First-principles data

| Compound | Symmetry | System | observed | Theory | Remark | Result |
|---|---|---|---|---|---|---|
| I4/mcm Ni2B(101) on Pmmn CuTe(001) | - | - | - | r2SCAN+rVV10 | - | work of separation 1.31 J/m^2; shortest interatomic distance across the interface 2.46 Å; work function difference (film minus the substrate) 0.29 eV |
| ScMn6AlGe5 | P-6m2 | - | - | r2SCAN meta-GGA | - | net magnetization 1.0 μB per atom |
| C24H24Cl2N8O4Pt | P-1 | - | - | r2SCAN+rVV10 | - | volume per atom 10 Å3/atom |
| CdZn(SCN)4 | I-4 | - | - | r2SCAN meta-GGA | - | 2p orbital population per N atom (occupied states) 3.8; occupied N 2p band center relative to the valence band maximum -3.54 eV; 3p orbital population per S atom (occupied states) 4.3; occupied S 3p band center relative to the valence band maximum -1.95 eV |
| GeSiCSn | P3m1 | P = 10 GPa | - | MS2 | - | electronic density of states near the Fermi level (within about 0.2 eV) 0.026 states/eV per atom |
| La3Y2In | P-1 | - | - | r2SCAN meta-GGA | - | energy above the hull (EAH) 60 meV per atom; cohesion energy 3.94 eV per atom; crystal density 6.02 g/cm³ |
| Ba2HgF6 | Immm | - | - | r2SCAN meta-GGA | - | energy above the hull (EAH) 42 meV per atom; cohesion energy 4.38 eV per atom; crystal density 6.10 g/cm³; formation energy with SOC -3.285 eV per atom |
| TmZnSn2 | P4/nmm | - | - | r2SCAN meta-GGA | - | 5d orbital population per Tm atom (occupied states) 2.5; band center ε_5d − EF of occupied Tm states -2.49 eV; 3d orbital population per Zn atom (occupied states) 10; band center ε_3d − EF of occupied Zn states -7.80 eV; 5s orbital population per Sn atom (occupied states) 1.4; band center ε_5s − EF of occupied Sn states -7.45 eV |
| K3PdRh3O8 | R-3m | - | - | r2SCAN meta-GGA | - | effective mass of electrons 2.00 m_e |
| Rb2SrNp2O7 | I4/mmm | - | - | r2SCAN meta-GGA | - | valence-band separation Ev1 − Ev2 within the VBM spin channel 0.82 eV |
| Mg2Ge3O8 | C2/m | p-type transport | - | HSE06 with spin–orbit coupling | - | highest power factor normalised by the relaxation time at 300 K 25 ×10¹⁰ W/(m K² s); highest power factor normalised by the relaxation time at 600 K 40 ×10¹⁰ W/(m K² s); highest power factor normalised by the relaxation time at 900 K 45 ×10¹⁰ W/(m K² s) |
| MgCr2O4 | Fd-3m | - | bulk modulus 189 GPa (spinel) | r2SCAN meta-GGA | - | bulk modulus B 188 GPa |
| BaFe(PO4)F2 | P21/c | - | - | r2SCAN+U | - | effective hole mass mh parallel to [10−1] 4.2 m_e; hole mass along the b-axis 7.9 m_e; mh* (24° from a*) 9.0 m_e |
| AuZn4Ga(110) surface | P4/mmm | t_film = 7.3 Å | - | mTASK | - | computed energy band gap 0.0 eV |
| FeRuP2 | Pmc21 | - | - | r2SCAN meta-GGA | - | volume dependence of the magnetic moment, ∂ln m/∂ln V 5.50; bulk modulus −V(∂P/∂V) 189 GPa |
| TlSiS3 | P-31m | (0001) biaxial strain, ε = +1.5% | - | rVV10 | - | lowest zone-centre optic mode frequency (negative when imaginary) 23.50 cm^-1 |
| Sr2IrH5 | I4mm | +2.4% strain applied along the [001] axis | - | PBEsol+D3(BJ) | - | volume per atom 13 Å3/atom |
| LiScZr2N4 | R-3m | - | - | HSE06 hybrid DFT | - | computed energy band gap 2.3 eV |
| glassy W58Co5B37 | - | - | - | r2SCAN meta-GGA | a learned potential made the glass | harmonic lattice specific heat CV at 500 K 0.201 J/(g K); harmonic lattice specific heat CV at 600 K 0.206 J/(g K) |
| CdZn6Se7 | R3m | neutral vacant zinc site (site 3 of 6), 42-atom supercell, elemental reference states | - | GGA-PBEsol | - | defect formation enthalpy ΔHf 3.1 eV |
| MgCr3S4 | C2/c | - | - | r2SCAN meta-GGA | - | maximum on-site magnetic moment 3.36 μ_B; Js 0.00 T; magnetic energy difference ΔE = E_other − EFM (lowest-energy other order) -66 meV per magnetic atom |
| CaYRh2Zn | Imm2 | evaluated at temperature T = 300 K | - | r2SCAN meta-GGA | metallic, and in good metals electrons carry most of the heat; the lattice part leaves out scattering by electrons, so may be too high | κ_lat 3.3 W m-1 K-1; isotopically pure lattice thermal conductivity 3.3 W m-1 K-1; phonon thermal conductivity κph in grains of size 100 nm 2.5 W m-1 K-1; phonon thermal diffusivity 1.6 mm²/s; volumetric heat capacity at constant volume 2.01 MJ/(m³ K); heat-capacity-weighted anharmonic phonon linewidth as a percentage of frequency 1.5 |
| beta-Na2S2 | P63/mmc | - | - | r2SCAN meta-GGA | - | high-frequency dielectric constant 3.73; ionic part of the relative permittivity 3.23; RI 1.93; n_max − n_min 0.363; sub-bandgap reflectance 0.101; electronic part of the polarisability (αel) 10.0 Å³ per formula unit |
| YNiRu2B | P4/mmm | Ru-99 Mossbauer data | - | r2SCAN meta-GGA | - | Ru isomer shift δ (vs. Ru metal) -0.27 mm/s; Ru Mössbauer quadrupole coupling constant e²qQ -0.76 mm/s; principal EFG component Vzz at the Ru site -9.81 ×10²¹ V/m²; asymmetry parameter of the electric field gradient at Ru 0.83 |
| Mg12Zn2In3Ga | P-6 | - | - | r2SCAN meta-GGA | - | crystal density 3.687 g/cm³; avg. NN distance rNN 2.872 Å; cell length a 8.033 Å; unit-cell edge length c 6.742 Å; average bond length from Ga to its 11 closest atoms 3.025 Å; average bond length from In to its 11 closest atoms 3.109 Å |
| LiCeO2 | P21/c | - | - | r2SCAN+U | - | energy above the hull (EAH) 12 meV per atom; crystal density 5.85 g/cm³ |
| VMo2Cr | F-43m | - | - | r2SCAN meta-GGA | - | dip position in the reflection spectrum 520 nm; R at the reflectance dip 58 % |
| TiCrAg | P4/nmm | - | - | r2SCAN meta-GGA | metallic, and in good metals electrons carry most of the heat | bulk-to-shear modulus ratio 1.81; longitudinal sound velocity 5.10 km/s; transverse wave speed cT 2.87 km/s; Debye velocity 3.20 km/s; θD 380 K; theoretical minimum κL 0.96 W m-1 K-1 |
| Cd2TeSe | I-42d | - | - | r2SCAN and r2SCAN+rVV10 | - | max. EO coefficient rij 5.51 pm/V; maximum electro-optic figure of merit n³r 104 pm/V; max. EO figure of merit n³r/εr (εr parallel to the field) 10.0 pm/V |
| C7H3ClN2O2 | P-1 | at 4.5 GPa | - | r2SCAN+D3(BJ)-ATM | - | effective mass of electrons 4.23 m_e |
| amorphous In70Si21Zn9 oxide | - | - | - | r2SCAN+rVV10 | a learned potential made the glass | mass per unit volume 5.910 g/cm³; Young's modulus (Y) 104 GPa; mean number of nearest neighbours around a cation 5.23; mean nearest-neighbour bond distance 2.065 Å; energy of formation -2.06 eV per atom |
| KNa4I5 | I4/mmm | (110) surface, 9.8 Å film | - | PET-MAD-S 1.6+D3(BJ) (machine-learned potential) | - | E_surf 0.2 J/m^2 |